Calculated properties

NaAgF4 in I4/mcm, #140 was studied in HSE06 hybrid DFT, where its total (electronic + ionic) dielectric constant equals 6. Within GGA-PBE, HfZrO4 in P-4m2, #115 (remark: doubtful) is found to have a total (electronic + ionic) dielectric constant of 138. Measurements on Hf0.5Zr0.5O2 (ferroelectric orthorhombic, Pca21) find a static permittivity of 40 (film, 10 nm, C-V measurement). Within r2SCAN+rVV10, YOBr in P4/nmm is found to have a total (electronic + ionic) dielectric constant of 12. Be4TeO7 in F-43m, #216 (P = 6 GPa) was studied in GGA-PBEsol, where its total (electronic + ionic) dielectric constant equals 7. Within HSE06 hybrid DFT, Na2TiO3 in P-1, #2 is found to have a total (electronic + ionic) dielectric constant of 25. NH4CdCl3-type SrHfSe3 was studied in r2SCAN+rVV10, where its total (electronic + ionic) dielectric constant equals 22. Within GGA-PBEsol, CdZnS2 in P3m1, #156 (+1% (0001) biaxial strain) (remark: doubtful) is found to have a total (electronic + ionic) dielectric constant of 10. zinc-blende AlP in F-43m, #216 was studied in r2SCAN meta-GGA, where its total (electronic + ionic) dielectric constant equals 10. Experiment gives AlP (F-43m) a static permittivity of 9.8 (zincblende). 3R-MoSe2 was studied in r2SCAN+rVV10, where its total (electronic + ionic) dielectric constant equals 13. In the lab, MoSe2 (2H, P63/mmc) shows a static permittivity of 17.8 (in the basal plane, infrared reflectivity). LiCu2TaTe4 in P-42m, #111 was studied in r2SCAN meta-GGA, where its total (electronic + ionic) dielectric constant equals 7. TaNbN2 in Imm2, #44 was studied in GGA-PBEsol (remark: doubtful), where its total (electronic + ionic) dielectric constant equals 25. sellaite (MgF2) (-0.8% (001) biaxial strain) was studied in GGA-PBE, where its total (electronic + ionic) dielectric constant equals 5. Experimentally, unstrained MgF2 (P42/mnm) has a static permittivity of 5 (bulk value). Within GGA-PBEsol, Zn2SSe in Pmn21, #31 is found to have a total (electronic + ionic) dielectric constant of 9. Within GGA-PBEsol, wurtzite MgO in P63mc, #186 (applied [1-100]–[11-20] shear of +1.12%) is found to have a total (electronic + ionic) dielectric constant of 6. Experimentally, unstrained MgO (phase not stated) has a static permittivity of 10 (single crystal, 77 K). Within PBE+D3(BJ), LiSbO2 in P4mm is found to have a total (electronic + ionic) dielectric constant of 15. B6P in R-3m, #166 (P = 3 GPa) was studied in GGA-PBE, where its total (electronic + ionic) dielectric constant equals 8.